K3Tl2US6 (P-1) by r²SCAN+rVV10 => density of states effective mass for electrons 7.4 m₀, conduction band effective density of states Nc at 300 K 5e+20 cm⁻³, energy separation to the next conduction band of the same spin 0.02 eV, hole effective mass 27 m₀, valence band DOS mass 9.9 m₀, hole effective density of states (Nv) at 300 K 7.8e+20 cm⁻³
C22H22CoN8O6S2 (P-1) by r²SCAN+rVV10 => principal component of the electric field gradient at the cobalt site 12.3 ×10²¹ V/m², asymmetry parameter of the electric field gradient at Co 0.27, magnitude of e²qQ/h at the Co site 125 MHz, highest ν_NQR(Co) 26.7 MHz, principal component of the electric field gradient at the sulfur site 0.96 ×10²¹ V/m², asymmetry parameter of the electric field gradient at S 0.78
a-Al0.4O0.6, Cd_Al center, mean over sites by r2SCAN (remark: the same calculation in HSE06 failed its lab check; a learned potential made the glass) => (0/-) thermodynamic transition level above the valence band edge 0.49 eV
Ni2GaSeS2 (P1), at 300 K by r2SCAN => phonon frequency below which 50% of the heat is carried for a grain size of 100 nm 59 cm-1, phonon frequency below which 90% of the heat is carried for a grain size of 100 nm 132 cm-1
Hf2N (dihafnium nitride) (R-3m) by PET-OMAD-S (machine-learned potential) (remark: without LO-TO splitting) => top zone-centre optical mode 549 cm-1
L21 MnCo2Ge, -0.8% uniaxial strain along [111] by WC => calculated E_gap 0.00 eV [measured: unstrained MnCo2Ge (L21 Heusler, Fm-3m): band gap 0 eV (metallic, no gap)]
CuHgF5 (P-1), neutral V_F center (next to 2 Cu), 28-atom cell by r2SCAN => calculated highest occupied to lowest unoccupied eigenvalue gap 0.000 eV
full-Heusler YPd2Bi by r2SCAN => volume 20.5 Å3/atom
BaSrZrNbO6 (F-43m) by r2SCAN => volume 14.0 Å3/atom
RhSbS4 (C2/m) by r²SCAN+rVV10 => elastic stiffness C11 34.7 GPa, elastic stiffness C12 14.3 GPa, elastic stiffness C13 18.5 GPa, elastic stiffness C22 166 GPa, elastic stiffness C23 41.7 GPa, elastic stiffness C33 171 GPa
C12H12BIN8Pb (P-1) by r²SCAN+rVV10 => formation energy relative to the convex hull 168 meV atom⁻¹, cohesive energy per atom 4.97 eV per atom, ρ_calc 2.45 g/cm^3, formation energy with SOC -0.114 eV per atom
CuBO2 (I-42d) by r2SCAN => calculated E_gap 1.13 eV